r²SCAN predicts that hexagonal tantalum diboride has a volume of 9.1 Å³ per atom. In the lab, it shows a volume of 8.98 Å³/atom (diffraction).

r²SCAN predicts that Ta<sub>2</sub>Zn<sub>4</sub>N [P3] has a formation energy of -0.39 eV per atom.

optB86b-vdW predicts that ordered PbS<sub>0.5</sub>Se<sub>0.5</sub> [I4<sub>1</sub>/amd] (remark: doubtful: it includes the strain energy of another functional's geometry) has a formation energy of -0.63 eV per atom.

r²SCAN gives ErCuSn [P63/mmc] a resistivity times mean free path along worst axis of 40.5 ×10⁻¹⁶ Ω m².

r²SCAN predicts that Ba4YZn5 [P4/mmm] has a states at the Fermi level per eV per atom of its element (Ba 5d) of 0.89, a states at the Fermi level per eV per atom of its element (Y 4d) of 1.22 and a states at the Fermi level per eV per atom of its element (Zn 3d) of 0.008.

r²SCAN gives V<sub>2</sub>Mo<sub>13</sub> [P-1] a formation energy of -0.06 eV per atom.

r²SCAN+U with spin–orbit coupling gives p-type transport in Ca<sub>2</sub>Ni<sub>3</sub>O<sub>8</sub> [C2/m] (remark: The undoped crystal's own electrons and holes change the coefficient by 10 μV/K or more up to 10¹⁹ per cm³ at 900 K, and the second set's often at heavier doping and lower temperature too. Those values hang on the gap, and on giving electrons and holes the same relaxation time. HSE06 gives these bands a gap of 2.47 eV) a Seebeck coefficient at 300 K (doping 1e+18 per cm³) of 691 μV/K, a Seebeck coefficient at 300 K (doping 1e+19 per cm³) of 493 μV/K, a Seebeck coefficient at 300 K (doping 1e+20 per cm³) of 294 μV/K and a Seebeck coefficient at 300 K (doping 1e+21 per cm³) of 102 μV/K.

r²SCAN+rVV10 with HSE06 band edges predicts that S vacancy in AgInTeS [Cc] has a transition level above valence band (0/-1) of 1.04 eV and a transition level below conduction band (0/-1) of 0.11 eV.

r²SCAN+SOC gives a Cl<sub>S</sub> center (site 7 of 7) in ordered WS<sub>1.75</sub>Te<sub>0.25</sub> [Pm] (1 in 28) (remark: doubtful: it includes the strain energy of another functional's geometry) a substitution energy of 1.32 eV.

r²SCAN+U, at the ground state's structure gives La<sub>2</sub>MgHfO<sub>6</sub> [P2<sub>1</sub>/c] an estimated depth of Ce³⁺'s 5d level below the conduction band of 0.24 eV.

r²SCAN predicts that Ca<sub>2</sub>RhIr<sub>4</sub>B<sub>4</sub> [Fmmm] has a resistivity times mean free path along worst axis of 23.0 ×10⁻¹⁶ Ω m².

r²SCAN predicts that Gd(OH)<sub>2</sub>Cl [P2<sub>1</sub>/m] has a rms displacement along one axis at 298 K (Gd) of 0.083 Å, a rms displacement along one axis at 298 K (O) of 0.093 Å, a rms displacement along one axis at 298 K (H) of 0.166 Å and a rms displacement along one axis at 298 K (Cl) of 0.112 Å.

r²SCAN+rVV10 predicts that C<sub>11</sub>H<sub>14</sub>O<sub>3</sub> [P1] has a nearest neighbours (C–H) of 1.09 Å, a nearest neighbours (C–O) of 1.21 Å and a nearest neighbours (C–C) of 1.33 Å.

r²SCAN+rVV10 gives FrCaI<sub>3</sub> [P6<sub>3</sub>/mmc] a volume of 45.3 Å³ per atom.

r²SCAN gives GdBi4O8 [Cm] (remark: has imaginary modes; without LO-TO splitting) a highest zone-center phonon frequency of 531 cm⁻¹.

r²SCAN with spin–orbit coupling predicts that Sr3Te2S [P-3m1] has a undoped conductivity over relaxation time (900 K) of 9.5e-05 ×10¹⁸ per Ω m s.

r²SCAN+rVV10 predicts that BaSnP2Se8 [P-3] has a rms displacement at 298 K (Se, c) of 0.139 Å and a rms displacement at 298 K (Se, perpendicular to c) of 0.125 Å.

r²SCAN predicts that MnCo4Zn2 [Cmmm] has a theoretical band gap of 0.00 eV.

r²SCAN predicts that Ta2NiAs [P21/m] (+1% biaxial strain in the (100) plane) has a lattice constant a of 5.081 Å, a lattice constant b of 3.616 Å, a lattice constant c of 7.123 Å, a density of 13.41 g/cm³, a mean distance to the nearest neighbour of 2.441 Å and a shortest distance from Ta to its first shell of neighbours of 2.562 Å.

HSE06 predicts that ordered ZnS<sub>0.4</sub>Se<sub>0.2</sub>Te<sub>0.4</sub> [Cm] has a shortest distance from Zn to its first shell of neighbours of 2.341 Å and a longest distance from Zn to its first shell of neighbours of 2.659 Å.

r²SCAN+rVV10 predicts that Cs<sub>2</sub>HgSiTe<sub>4</sub> [I-42m] has a gap slope with pressure of -109 meV/GPa, a theoretical gap slope with log volume of 2.11 eV, a theoretical least direct gap slope with log volume of 1.38 eV and a hydrostatic bulk modulus of 19.3 GPa.

LDA gives potassium niobate (KNbO<sub>3</sub>) [R-3] (remark: doubtful: it includes the strain energy of another functional's geometry) a formation energy of -2.83 eV per atom. Measurements on KNbO3 (orthorhombic perovskite, Amm2) find a formation enthalpy of -1336 kJ/mol (powder, 298 K, oxide melt solution calorimetry with thermochemical cycle).

r²SCAN gives a Cl<sub>O</sub> center in melt-quenched amorphous La<sub>40</sub>O<sub>60</sub> (mean over sites) (remark: the same calculation in HSE06 failed its lab check; a learned potential made the glass) a transition level above valence band (+1/0) of 3.33 eV and a transition level above valence band (0/-1) of 3.60 eV.

r²SCAN+rVV10 gives InTi<sub>3</sub>S<sub>6</sub> [P-3m1] a formation energy of -1.38 eV per atom.